Computed values

As2IrY6 (space group P-62m)
functional: r2SCAN+rVV10
density of states at the Fermi level: 0.36 per eV per atom

K3Nb(O2)4 (space group I-42m)
functional: r²SCAN
E_above_hull: 95 meV/atom
cohesive energy Ec: 4.18 eV per atom
density: 3.12 g/cm3

CoO6PdSr2 (space group P-1)
functional: HSE06
calculated band gap: 1.23 eV

ordered Hf0.5Ti0.5Rh (space group P4/mmm)
functional: r²SCAN
electric field gradient Vzz at Hf: -13.1 ×10²¹ V/m²
η of the EFG at Hf: 0.00
magnitude of the Hf quadrupole coupling constant: 1065 MHz
highest pure quadrupole resonance frequency of hafnium: 228 MHz
electric field gradient Vzz at Ti: 1.09 ×10²¹ V/m²
η of the EFG at Ti: 0.00

Al2MgO4 (space group P3m1)
functional: r²SCAN
phonon free energy Fph(50 K): 88 meV/atom
phonon free energy Fph(100 K): 88 meV/atom
phonon free energy Fph(200 K): 84 meV/atom
phonon free energy Fph(298 K): 76 meV/atom
phonon free energy Fph(600 K): 17 meV/atom
phonon free energy Fph(1000 K): -114 meV/atom

O6Rb3RhSr2 (space group C2/m)
functional: r²SCAN
mh at 4° to the (100) plane normal: 6.5 m_e
m* of holes at 4° from the c-axis: 13 m_e
hole mass along the b-axis: 13 m_e

INpO (space group P4/nmm)
functional: rVV10
lattice constant a: 4.064 Å
lattice constant c: 9.076 Å
density: 8.417 g/cm3
avg. NN distance rNN: 2.703 Å
average layer-to-layer distance: 9.076 Å
experiment: a = 4.051, c = 9.193 Å (diffraction)

NpSe4Tl5 (space group C2/m)
functional: r2SCAN+rVV10
local magnetic moment on Np: 3.70 Bohr magnetons

O6TlV2 (space group C2/m)
functional: r²SCAN
light transmittance τv of a 10 nm layer: 79 %
width of the energy range where the principal components of Re ε differ in sign: 0.25 eV
avg. Im ε_inter for λ from 800 to 2500 nm: 3.0

LaRhZn3 (space group P2_1/m)
functional: r²SCAN
electric field gradient Vzz at La: 4.01 ×10²¹ V/m²
η of the EFG at La: 0.41
magnitude of the La quadrupole coupling constant: 20.0 MHz
highest pure quadrupole resonance frequency of lanthanum: 4.21 MHz
electric field gradient Vzz at Rh: 6.52 ×10²¹ V/m²
η of the EFG at Rh: 0.32

H2Ta (space group Fm-3m)
functional: r²SCAN
remark: metallic, and in good metals electrons carry most of the heat
bulk-to-shear modulus ratio: 2.71
longitudinal speed of sound: 4.86 km/s
shear wave velocity: 2.41 km/s
mean acoustic wave velocity: 2.71 km/s
TD: 409 K
lower limit of lattice thermal conductivity: 1.4 W/m-K

Br3CdCl3RbSb (space group P1), under uniaxial strain of +0.8% in the [100] direction
functional: PET-OMat-S+D3(BJ) (machine-learned potential)
atomic volume: 33.5 Å3/atom

Ag2CdGeS4 (space group Pmn2_1), N incorporated on the S sublattice, 2a site at (0, 0.38, 0.87)
functional: r2SCAN with HSE06 band edges
(0/-1) acceptor level above the valence band: 0.80 eV
(0/-1) acceptor level below the conduction band: 0.95 eV

Cu4Pd5Pt2 (space group C2/m)
functional: r²SCAN
reflectance at 450 nm: 59 %
reflectance at 550 nm: 64 %
reflectance at 633 nm: 68 %
reflectance at 650 nm: 69 %

Ba2O6TaTi (space group Immm)
functional: r2SCAN+U
electric field gradient Vzz at Ba: -1.50 ×10²¹ V/m²
η of the EFG at Ba: 0.29
magnitude of the Ba quadrupole coupling constant: 8.58 MHz
highest pure quadrupole resonance frequency of barium: 4.35 MHz
electric field gradient Vzz at Ti: 7.42 ×10²¹ V/m²
η of the EFG at Ti: 0.34

Co3O8Zn2 (space group P6_3mc)
functional: r2SCAN+U
G: 69.3 GPa
E-modulus: 184 GPa
transverse contraction ratio: 0.33
density: 5.69 g/cm3
bulk modulus B: 174 GPa
universal elastic anisotropy index: 0.81